Calculations on 87R-SiC in R3m (+2.4% biaxial strain in the (11-20) plane) with PBEsol yield an atomic volume of 10.8 Å³ per atom. In experiments on unstrained SiC (R3m), the volume is 10.34 Å³/atom (diffraction).
With r2SCAN, we obtain for hexagonal B2 Ir3 Y1 in #191 a principal EFG component V_zz at the Y site of 7.47 ×10²¹ V/m², an asymmetry parameter η of the Y EFG tensor of 0.00 and an asymmetry parameter η of the B EFG tensor of 0.00.
With r2SCAN, we obtain for tetragonal Au4 Hf2 Sn4 Zr1 in #121 an elastic shear modulus of 43.1 GPa, a Young's modulus (Y) of 114 GPa, a transverse contraction ratio of 0.32, a density ρ of 10.7 g/cm3, a bulk modulus (K) of 105 GPa and a universal anisotropic index of 0.44.
Calculations on the point defect As(i) in orthorhombic Ga2 O4 Sn1 in #40 with the study of a defect (r2SCAN, against HSE06's band edges) yield a ΔH_f of the defect at E_F = E_VBM + E_g/2 in its most favorable growth limit of 2.60 eV and an interstitial formation energy at mid-gap (elemental reference) of 2.45 eV.
With r2SCAN+U, we obtain for triclinic B2 Bi1 Mn1 O6 in #2 an E_above_hull of 23 meV/atom, a density ρ of 5.82 g/cm3 and a DFT+SOC formation energy of -2.148 eV/atom.
With HSE06, we obtain for rhombohedral Ba1 O11 Ta2 V2 in #166 a calculated smallest direct band-gap energy E_g,dir of 4.11 eV, a calculated band-gap energy (incl. SOC) of 4.01 eV and a calculated min. direct gap (incl. SOC) of 4.01 eV. In experiments on it, the band gap is 2.36 eV (powder, UV-vis diffuse reflectance).
With PBEsol, we obtain for rhombohedral Ba2 O6 Tl1 V1 in #148 (remark: doubtful: the cell is unstable against strain in DFT) a C11 of 141.1 GPa, a C12 of 182.2 GPa, a C13 of 102.9 GPa, a C33 of 218.2 GPa and a C44 of 32.69 GPa.
Calculations on Al2SbAs in P-6m2 (1 + 1 superlattice) with sX-LDA yield an electronic density of states near the Fermi level (within about 0.4 eV) of 0.308 states/eV per atom.